According to DFT (r2SCAN), hexagonal GaNiZr in P$\bar{6}$2m has a shear modulus of 84 GPa and an E of 214 GPa.
At the DFT (r2SCAN) level, MgAg6Ga2 in C2/m shows a spectral extent of optical hyperbolicity of 0.00 eV and a ⟨ε$_{2}$^inter⟩ (800–2500 nm) of 36.
At the DFT (r2SCAN) level, a random alloy of Be0.5Mn0.5Se in F-43m shows a formation energy of -0.9 eV/atom.
According to r²SCAN+rVV10, Ga$_{7}$Te$_{10}$ (01$\bar{1}$2) covered by HfRu (110) has a minimum atom–atom distance between film and substrate of 2.43 Å and an interfacial dipole shift of -0.247 eV.
According to DFT (r2SCAN), trigonal Co$_{8}$MgRu$_{3}$ in P$\bar{3}$m1 has an average volume per atom of 12 Å^3/atom.
At the r²SCAN+rVV10 level, rhombohedral Cl$_{6}$Na$_{2}$Ru in R$\bar{3}$ (remark: doubtful: the run may have ended in a false, metastable or unconverged electronic or spin state) shows a lowest optical phonon frequency at Γ (imaginary shown as negative) of -394.7 cm^-1.
At the DFT (r2SCAN) level, Ga replacing B in trigonal AuBNi$_{3}$Y in P$\bar{3}$1m (1 in every 6 substituted) shows a substitutional energy of 1.7 eV.
According to hybrid DFT (HSE06), monoclinic Ag$_{2}$Cl$_{6}$Rb$_{2}$Sn in C2/m has a computed E$_{g}$ (direct) of 3.13 eV, a computed E$_{g}$^SOC of 3.10 eV and a computed lowest direct bandgap including spin-orbit interaction of 3.10 eV.
According to DFT (r2SCAN), monoclinic Ag$_{2}$Ga$_{3}$La$_{2}$ in C2/m has a reflectance at a wavelength of 450 nm of 54 %, a reflectance at a wavelength of 550 nm of 58 %, a reflectance at a wavelength of 633 nm of 57 % and a reflectance at a wavelength of 650 nm of 56 %.
According to DFT (r2SCAN), Ca3Al2TiO8 in P21 has a shear modulus of 89.9 GPa, an E of 228 GPa, a Poisson's ratio of 0.27, a density of 3.68 g/cm3, a bulk modulus of elasticity of 163 GPa and a Ranganathan–Ostoja-Starzewski anisotropy index of 0.19.
At the r²SCAN+rVV10 level, hexagonal potassium bismuthide in P6$_{3}$cm shows an average net Bader charge per K atom of 0.69 e and an average net Bader charge per Bi atom of -2.08 e.
According to r²SCAN+rVV10, BaSrMgP2 in Cmc21 has a 5p orbital population per Ba atom (occupied states) of 6.0, a centroid of the occupied Ba 5p PDOS (E$_{VBM}$ = 0) of -12.99 eV, a 3p orbital population per P atom (occupied states) of 5.0 and a centroid of the occupied P 3p PDOS (E$_{VBM}$ = 0) of -1.27 eV.
At the DFT (r2SCAN) level, orthorhombic PbPt$_{5}$ in Cmmm (cell parameters taken from Pt$_{5}$Ga) shows a lowest optical phonon frequency at Γ (imaginary shown as negative) of 92.93 cm^-1.
At the r²SCAN+rVV10 level, Pd$_{2}$Si (0001) covered by NiSb (0001) shows a minimum atom–atom distance between film and substrate of 2.52 Å.
According to DFT (r2SCAN), rhombohedral La$_{2}$Rh in R$\bar{3}$m (under biaxial strain of -1.6% in the (0001) plane) has a (0001) out-of-plane strain of 3.071 %.
According to DFT (r2SCAN), orthorhombic Rh$_{4}$Sc$_{3}$Si$_{4}$ in Immm has an average volume per atom of 16 Å^3/atom.
According to DFT (r2SCAN), Ca2Ni12Si7 in P-6 has a second-order elastic constant C$_{11}$ of 213 GPa, a second-order elastic constant C$_{12}$ of 133 GPa, a second-order elastic constant C$_{13}$ of 143 GPa, a second-order elastic constant C$_{33}$ of 196 GPa and a second-order elastic constant C$_{44}$ of 73.1 GPa.
According to DFT (r2SCAN), monoclinic MoTa$_{3}$W in C2/m has a reflectance at a wavelength of 450 nm of 51 %, a reflectance at a wavelength of 550 nm of 54 %, a reflectance at a wavelength of 633 nm of 56 % and a reflectance at a wavelength of 650 nm of 56 %.
According to r²SCAN and r²SCAN+rVV10, tetragonal AlInMgSe$_{4}$ in I$\bar{4}$ has a largest component of the Pockels tensor of 3.69 pm/V, a largest product of the cubed refractive index and the Pockels coefficient of 46.5 pm/V and a maximum n³r/ε with ε along the applied field of 5.67 pm/V.
At the r²SCAN+rVV10 level, monoclinic BiGaIn in P2$_{1}$/m shows a 5s orbital population per In atom (occupied states) of 1.3, an occupied In 5s band center relative to the Fermi level of -4.86 eV, a 5p orbital population per In atom (occupied states) of 1.7, a 4s orbital population per Ga atom (occupied states) of 1.3, an occupied Ga 4s band center relative to the Fermi level of -5.67 eV and a 4p orbital population per Ga atom (occupied states) of 1.9.
According to rev-vdW-DF2, a two-dimensional crystal of Ni$_{2}$SnTe$_{2}$ has a density of electronic states g(E) within roughly 0.2 eV on either side of the Fermi level of 0.543 states/eV per atom.
According to r²SCAN with HSE06's shift, As$_{39}$Ge$_{11}$Sb$_{20}$Te$_{30}$ glass (remark: a learned potential made the glass) has an optical constant n at 1550 nm of 4.725.
At the r²SCAN+U level, triclinic NiO$_{12}$Pu$_{3}$Rb$_{2}$ in P$\bar{1}$ shows a local magnetic moment on Ni of 1.63 μ_B.
According to DFT (r2SCAN), Nb3Ru4Al in P4/mmm has an unscreened free-electron (Drude) plasma energy of 4.16 eV, a lowest principal unscreened plasma frequency of 2.31 eV, a position of the lowest plasmon resonance of 15.18 eV, a solar absorptivity of the opaque material of 42 %, a VLT (10 nm film) of 14 % and a spectral extent of optical hyperbolicity of 0.00 eV.
At the DFT (r2SCAN) level, monoclinic Ag$_{3}$Mg$_{9}$Y in C2/m shows an Y 4d projected DOS at the Fermi level (states/eV per Y atom) of 2.09 and an Ag 4d projected DOS at the Fermi level (states/eV per Ag atom) of 0.042.
According to DFT (r2SCAN), cubic NaO$_{6}$PuRa$_{2}$ in Fm$\bar{3}$m has a formation energy of -2.7 eV/atom.
At the DFT (r2SCAN) level, Y3MgNi14 in R3m shows a bulk modulus K of 152 GPa.
Experimentally, SnS (orthorhombic layered, Pnma) has a band gap of 1.15 eV (80 K, optical absorption). According to r²SCAN + spin-orbit coupling, rhombohedral SnS (tin monosulfide) in R3m has a r2SCAN E$_{g}$ w/ SOC of 0.11 eV.
According to DFT (r2SCAN), monoclinic LiScP$_{2}$O$_{7}$ (lithium scandium pyrophosphate) in P2$_{1}$ (remark: signs depend on the cell's orientation) has a piezoelectric matrix element d$_{14}$ (strain-charge form) of 2.2 pC/N, a piezoelectric matrix element d$_{16}$ (strain-charge form) of 1.9 pC/N, a piezoelectric matrix element d$_{21}$ (strain-charge form) of 2.2 pC/N, a piezoelectric matrix element d$_{22}$ (strain-charge form) of 0.6 pC/N, a piezoelectric matrix element d$_{23}$ (strain-charge form) of 0.5 pC/N and a piezoelectric matrix element d$_{25}$ (strain-charge form) of 2.5 pC/N.
According to r²SCAN+rVV10 and r²SCAN, rhombohedral ordered Ba$_{0.5}$Sr$_{0.5}$Te$_{0.5}$Se$_{0.5}$ in R3m has a conduction-band Fröhlich electron–phonon coupling constant of 1.72, an electron polaron binding energy of 37 meV, an electron effective mass including polaronic renormalisation of 0.56 m₀, a valence-band Fröhlich constant of 2.07, a hole polaron stabilization energy of 45 meV and a hole-polaron mass m$_{pol}$ of 1.0 m₀.
At the r²SCAN+rVV10 level, monoclinic NbS$_{4}$W in Pm shows a second-order elastic constant C$_{44}$ of 14.1 GPa, a second-order elastic constant C$_{55}$ of 14.4 GPa, a second-order elastic constant C$_{66}$ of 80.5 GPa, a second-order elastic constant C$_{15}$ of -3.8 GPa, a second-order elastic constant C$_{25}$ of 3.3 GPa and a second-order elastic constant C$_{35}$ of -0.2 GPa.
According to r²SCAN+rVV10, tetragonal Ca$_{3}$CdSe$_{4}$ in P4/mmm has a mean Bader atomic volume of calcium of 13.6 Å³, a mean Bader atomic volume of cadmium of 18.8 Å³ and a mean Bader atomic volume of selenium of 35.2 Å³.